In3GaN4 in P-43m was studied in PET-MAD-S 1.6+D3(BJ) (machine-learned potential), where its volume equals 14 Å³ per atom.
Within r2SCAN meta-GGA, KTi2S4 in P2_1/m, #11 is found to have a volume of 23 Å³ per atom.
C16H20S2 in C2221 was studied in r²SCAN+rVV10, where its volume equals 8 Å³ per atom.
Within r²SCAN+U, LiCr3O8 in C2/m, #12 is found to have a volume of 12 Å³ per atom.
Within MACE-MPA-0 (a learned potential that was trained on PBE), at its own relaxed structure and not DFT's, FeB-type LaSi is found to have a volume of 25 Å³ per atom. Experimentally, it has a volume of 25.16 Å³/atom (diffraction).
MgCuAl in Imma, #74 (at p = 5 GPa) was studied in r2SCAN meta-GGA, where its volume equals 15 Å³ per atom.
Within r2SCAN meta-GGA, Y2Pt4Al3Sn in P-4m2, #115 is found to have a volume of 19 Å³ per atom.
Within r2SCAN meta-GGA, Ca8CuNi3 in Pm is found to have a volume of 29 Å³ per atom.